The first electron affinity of gallium (Ga) is 0.30 eV.

What is the first electron affinity of vanadium (V)? It is 0.53 eV.

Carbon (C) has a first electron affinity of 1.26 eV.

The first electron affinity of iridium (Ir) is 1.56 eV.